Simulation summary

[HSE06 with spin–orbit coupling] Ba3CrO6 in Cmc21, electrons (remark: The electrons are so heavy that they may hop rather than move in bands, which the calculation assumes): thermopower S with 1e+18 carriers/cm³ at 600 K = -810 μV/K, thermopower S with 1e+19 carriers/cm³ at 600 K = -612 μV/K, thermopower S with 1e+20 carriers/cm³ at 600 K = -413 μV/K, thermopower S with 1e+21 carriers/cm³ at 600 K = -213 μV/K
[r²SCAN] ZrSnSe₄ in #164: formation energy ΔEcp relative to the most competing phases = 0 meV/atom
[r2SCAN shifted to the HSE06 gap with spin–orbit coupling] zirconium pentatelluride in #8: calculated absorption onset relative to the band gap = 0.28 eV, photon energy hν at the 10 per micron onset of direct absorption = 0.91 eV, linear absorption coefficient (direct transitions, 589 nm) = 60 per μm, maximum theoretical PV efficiency for a 0.5-micrometer-thick absorber (direct absorption only) = 6.5 %
[PET-OMAD-S (machine-learned potential)] K₂IBr₃ in #12: VRH shear modulus G = 2.27 GPa, aggregate Young's modulus Y (VRH) = 6.28 GPa, highest phonon frequency at q = 0 for the cell used in the calculation = 186.9 cm⁻¹, mixing enthalpy with respect to C2/m KBr₂ and C2/m KI₂ = -66.78 meV/atom, νH = 0.383, longitudinal wave velocity of the polycrystalline aggregate = 1.969 km s⁻¹
[r²SCAN] Ca₂NiAgN in #123: elastic shear modulus = 41.6 GPa, E-modulus = 106 GPa, lateral contraction ratio ν = 0.27, calculated density = 4.77 g/cm³, B = 73.6 GPa, elastic anisotropy (universal index) = 0.94
[r2SCAN shifted to the HSE06 gap] PtAlTaO₆ in #102: long-wavelength refractive index = 2.29, ε_inf = 5.26, optical constant n at 589 nm = 2.38, Δn (long-wavelength limit) = 0.144, birefringence Δn at 589 nm = 0.156, Abbe number Vd = 20
[r2SCAN+rVV10] Tl₃CrSb₂Te₆ in #12: main component Vzz of the EFG tensor at Cr = 0.48 ×10²¹ V/m², quadrupole asymmetry parameter for chromium = 0.33, Cr quadrupolar coupling magnitude = 1.73 MHz, highest pure quadrupole resonance frequency of chromium = 0.881 MHz, main component Vzz of the EFG tensor at Sb = 0.69 ×10²¹ V/m², quadrupole asymmetry parameter for antimony = 0.42
[r2SCAN+U] KVMoF₆ in #149: 3p-projected electron count per K site in the occupied bands = 6.0, occupied K 3p band center relative to the valence band maximum = -13.43 eV, 3d-projected electron count per V site in the occupied bands = 3.4, occupied V 3d band center relative to the valence band maximum = -0.71 eV, 4d-projected electron count per Mo site in the occupied bands = 3.8, occupied Mo 4d band center relative to the valence band maximum = -4.29 eV
[HSE06] RbKTl2Br4 in P2/m: calculated Eg (direct) = 4.07 eV, calculated SOC-corrected band gap = 3.86 eV, calculated minimum direct band gap with spin-orbit coupling = 3.86 eV
[r2SCANh] DyVO4 in I41/amd, on the r2SCAN structure (remark: 4f levels left out): calculated Eg (direct) = 4.20 eV [expt.: optical gap 3.72 eV (roughly, at an unstated temperature, by diffuse reflectance, on a polycrystal)]
[r2SCAN+D3(BJ)] YRh in #194: electronic density of states near the Fermi level (within about 0.2 eV) = 0.416 states/eV per atom, ⟨vF⟩ = 4.618 10⁵ m/s
[r2SCAN and HSE06] Sr₂CuCrO₃S in #129: highest polar LO phonon frequency = 704 cm⁻¹
[r2SCAN+rVV10] Fr4RhO4 in C2/m: antiferromagnetic transition temperature = 22 K, magnetic transition temperature (MFA) = 33 K, Curie–Weiss temperature = -32 K, spin-wave bandwidth = 6.6 meV, maximum magnon velocity = 4.3 km s⁻¹, lowest spin-wave speed c_min = 2.3 km s⁻¹
[r2SCAN+rVV10 with HSE06 band edges] P63/mmc MnSb(10-10) on Pna21 BiInO3(100) (remark: this method failed a lab check: a barrier's change between two metals on one substrate): Schottky barrier height for electrons = 1.14 eV, Schottky barrier height for holes = 2.70 eV
[r2SCAN+rVV10] Ti₀.₈₄Te₀.₁₆O₂ glass (remark: a learned potential made the glass): constant-volume specific heat (harmonic approximation, 100 K) = 0.223 J/(g K), constant-volume specific heat (harmonic approximation, 150 K) = 0.353 J/(g K), constant-volume specific heat (harmonic approximation, 200 K) = 0.457 J/(g K), constant-volume specific heat (harmonic approximation, 250 K) = 0.535 J/(g K), constant-volume specific heat (harmonic approximation, 300 K) = 0.593 J/(g K), constant-volume specific heat (harmonic approximation, 400 K) = 0.668 J/(g K)
[HSE06] RbOH·H₂O in #36, chlorine substitutional on oxygen, site 4a at 0 0.16 0.49: transition level (-/+) above Ev = 4.24 eV, transition level (-/+) below Ec = 1.90 eV
[r²SCAN] Ca₂Rh₃Al₉ in #63: real relative permittivity (n² − k²) at 633 nm = 7.6, imaginary part of the dielectric function at 633 nm = 11
[r²SCAN] Cs2HAsO4·2H2O in P21/c: one-dimensional rms displacement of Cs atoms at 298 K = 0.168 Å, one-dimensional rms displacement of H atoms at 298 K = 0.195 Å, one-dimensional rms displacement of As atoms at 298 K = 0.132 Å, one-dimensional rms displacement of O atoms at 298 K = 0.179 Å
[r2SCAN with spin–orbit coupling] TiCrIrGa in #216: Ti orbital magnetic moment (spin quantization axis along [1 −1 1]) = -0.004 Bohr magnetons
[HSE06+D3] silicon monotelluride in #160: calculated density = 5.61 g/cm³, formation energy ΔEcp relative to the most competing phases = 242 meV/atom
[r2SCAN+U] Mg₄VO₅(1 1 0) slab in #87, terminated by MgO over MgO and VO, from the bulk band edges: VBM depth below vacuum = 2.8 eV
[HSE06] BiNbReO₆ in #2: highest magnetic moment on any atom = 1.06 Bohr magnetons, Js = 0.00 T, lowest energy among non-FM spin configurations, referenced to FM = -186 meV per magnetic atom
[r²SCAN] Np2O(PO4)2 in Cmce: Js = 0.35 T
[r²SCAN] BaPdZn₃ in #221: atomic volume = 23 Å^3/atom